Simulation summary

Calculations on Al (111) [Fm-3m] on a TbPO4 (110) [I41/amd] substrate with r2SCAN+rVV10 with HSE06 band edges (remark: this method failed a lab check: a barrier's change between two metals on one substrate; 4f levels left out) yield an electron barrier height of 2.38 eV and a hole barrier height of 5.53 eV.

With r2SCAN+rVV10, we obtain for WTeSe in C2/m a W 5d partial density of states at the Fermi level per eV per W atom of 0.32, a Te 5s partial density of states at the Fermi level per eV per Te atom of 0.004, a Te 5p partial density of states at the Fermi level per eV per Te atom of 0.27 and a Se 4p partial density of states at the Fermi level per eV per Se atom of 0.065.

Calculations on cubic Cr6WSi in Pm-3 with r2SCAN yield a ρ of 8.978 g/cc, a nearest-neighbor distance averaged over all atoms of 2.275 Å, an a-axis length of 4.593 Å and a mean bond length between the Cr site and its 14 nearest neighbours of 2.670 Å.

With PBEsol, we obtain for SrSe in R3m (remark: without LO-TO splitting) a top zone-centre optical mode of 175 cm^-1.

With r2SCAN+U, we obtain for LiTi2O4 in P2/m a small-sphere absorption in water over the 400–700 nm range of 1.8 μm²/μm³ and a small-sphere absorption in water over the 700–1350 nm range of 10 μm²/μm³.

With r2SCAN, we obtain for Fe2TeSeS2 in Pm (at 8 GPa) a distance from Se to its farthest first-shell neighbor of 2.530 Å and a volume change of -5.695 %.

With r2SCAN, we obtain for tetragonal Hf4Rh5In in P4/mmm an imaginary part of the interband dielectric function at 3 eV of 11 and an imaginary part of the interband dielectric function at 5 eV of 13.

Calculations on hexagonal FeGa2Al6 in P-62m with r2SCAN yield a logarithmic derivative of the magnetic moment with respect to volume of 2.90 and a bulk modulus under hydrostatic loading of 87.2 GPa.

With r2SCAN, we obtain for rhombohedral In4Sn2Bi in R-3m a plasma frequency of 7.85 eV, a Fermi-surface rms average of v_F of 12.0 ×10⁵ m/s, a bulk resistivity × electron mean free path of 10.1 ×10⁻¹⁶ Ω m², a minimum unscreened plasma frequency of 7.16 eV, a max. plasma freq. of 8.17 eV and a ρλ product along the best axis of 9.10 ×10⁻¹⁶ Ω m².

Calculations on tetragonal Sc2SnO2 in I4/mmm with r2SCAN+rVV10 yield a B_0 of 83 GPa.

Calculations on rhombohedral Sr3Pd8Pt in R-3m with r2SCAN yield an electronic density of states N(E_F) with SO coupling of 0.72 per eV per atom.

With RPBE, we obtain for a (001) slab of orthorhombic BaPdGe2 in Pmmn (remark: on (001), C next to Ba, H to Ba and Ge) a dissociative adsorption barrier of gas-phase CH4 (RPBE) of 1.43 eV, a DFT-RPBE transition state energy for dissociative chemisorption of CH4 of 1.43 eV and a RPBE dissociative adsorption energy of CH4 (adjacent fragments) of 1.15 eV.

With HSE06, we obtain for Ag2ZnSiTe4 in I-4 an electron effective mass m* of 0.13 m_e.

Calculations on a C (100) [Fd-3m]/SrCO3 (101) [Pnma] junction with r2SCAN+rVV10 with HSE06 band edges yield a valence band step from the substrate to the film of 0.219 eV and a conduction band step from the substrate to the film of -0.878 eV.

With HSE06, we obtain for MgScIr4 in F-43m (+0.5% uniaxial strain along [111]) a calculated E_gap of 0.0 eV.

With PBEsol, we obtain for tetragonal Ca8Pd3Au in P422 a volume of 27 A^3/atom.

Calculations on monoclinic FrTiCl3 in C2/m with r2SCAN+U+rVV10 shifted to the HSE06 gap yield a calculated E_onset − E_g of 0.38 eV, an optical absorption edge at 10 μm⁻¹ (direct transitions only) of 2.75 eV, a direct-transition absorption coefficient α(589 nm) of 0.00 per μm and a theoretical maximum power conversion efficiency of a 0.5 μm thick solar cell from direct absorption of 8.2 %.

With r2SCAN, we obtain for trigonal Sr2PdAl6 in P-3m1 a real part of the dielectric function at 633 nm of -7.6 and an optical dielectric constant (imaginary part, 633 nm) of 18.

Calculations on rhombohedral RbNa2NpI6 in R3 with r2SCAN+U yield a net magnetization of 0.4 Bohr magnetons per atom.

With AM05, we obtain for merenskyite (palladium ditelluride) a formation enthalpy of -0.4 eV/atom. Experiment gives PdTe2 (P-3m1) a formation enthalpy of -75.75 kJ/mol (298.15 K, solution calorimetry).

With r2SCAN, we obtain for orthorhombic CoTiS2 in Pnma an electric field gradient V_zz at Co of -5.75 ×10²¹ V/m², an EFG asymmetry parameter η at the Co site of 0.20, a magnitude of e²qQ/h at the Co site of 58.4 MHz, a highest-frequency Co NQR line of 12.5 MHz, an electric field gradient V_zz at Ti of 4.58 ×10²¹ V/m² and an EFG asymmetry parameter η at the Ti site of 0.44.

With r2SCAN, we obtain for orthorhombic copper germanium selenide ((001) in-plane biaxial strain of -0.5%) a calculated E_gap of 0.0 eV. Experimentally, unstrained Cu2GeSe3 (Imm2) has a band gap of 0.78 eV.

With r2SCAN+rVV10, we obtain for a (001) slab of orthorhombic CuHgTeI in Pmma a surface ionization energy of 5.3 eV.

Calculations on p-type carriers in orthorhombic Ca2BN2F in Pnma with r2SCAN + spin-orbit coupling yield a thermoelectric power at 300 K and a carrier density of 1e+18 cm⁻³ of 530 μV/K, a thermoelectric power at 300 K and a carrier density of 1e+19 cm⁻³ of 333 μV/K, a thermoelectric power at 300 K and a carrier density of 1e+20 cm⁻³ of 152 μV/K and a thermoelectric power at 300 K and a carrier density of 1e+21 cm⁻³ of 34 μV/K.

With HSE06, we obtain for TbOF in P21/c (remark: 4f levels left out) a calculated minimum direct band gap of 6.66 eV.

Calculations on tetragonal Ta2W2Co in I4/mmm (at the lattice parameters of Ta2W2Ru) with LDA yield an average DOS within approximately ±0.2 eV of the Fermi level of 1.098 states/eV per atom and a maximum atom-resolved spin moment of 0.001 Bohr magnetons.

Calculations on an O vacancy defect (Vac_O) in orthorhombic CsTaB2O6 in Pmn21 (2a site at x = 0, y = 0.04, z = 0.38, growth conditions giving the lowest defect formation energy) with r2SCAN with HSE06 band edges (remark: further charges may be stable) yield an E_form at the VBM (q = +2) of -6.14 eV and an E_form at the VBM (q = +1) of -2.22 eV.

With r2SCAN, we obtain for trigonal CrMnFe in P3m1 a DOS(E_F) of 0.66 per eV per atom.

Calculations on Sc replacing Si (Sc_Si) in β-silicon carbide with DD-RSH-CAM (remark: further charges may be stable) yield a (-1/0) CTL above the VBM of 0.78 eV and a (-1/0) CTL below the CBM of 1.67 eV. As measured, SiC (6H, P63mc) has a defect level above the valence band of 0.55 eV (for Sc, acceptor, thermal ionisation energy, one of two values, Hall or admittance spectroscopy). As measured, SiC (phase not stated) has a defect level above the valence band of 0.5 eV (for Sc, acceptor, thermal activation energy at low concentration).

With r2SCAN, we obtain for La2Au3Ge in Pmm2 a B_0 of 84 GPa.

Calculations on rhombohedral Tl2SrSe2 in R-3m with r2SCAN+rVV10 yield an electron DOS effective mass of 1.5 m_e, a conduction-band effective DOS at 300 K of 4.8e+19 per cm³, an energy offset of the second conduction band from the first of 0.14 eV, a hole effective mass of 0.37 m_e, a hole DOS effective mass of 0.36 m_e and an effective density of states at the valence band edge at 300 K of 5.4e+18 per cm³.

Calculations on monoclinic BaLaMnSnO6 in Cm with r2SCAN+U yield a magnitude of e²qQ/h at the La site of 28.6 MHz, a highest-frequency La NQR line of 5.76 MHz, an electric field gradient V_zz at Mn of -2.31 ×10²¹ V/m², an EFG asymmetry parameter η at the Mn site of 0.29, a magnitude of e²qQ/h at the Mn site of 18.4 MHz and a highest-frequency Mn NQR line of 5.44 MHz.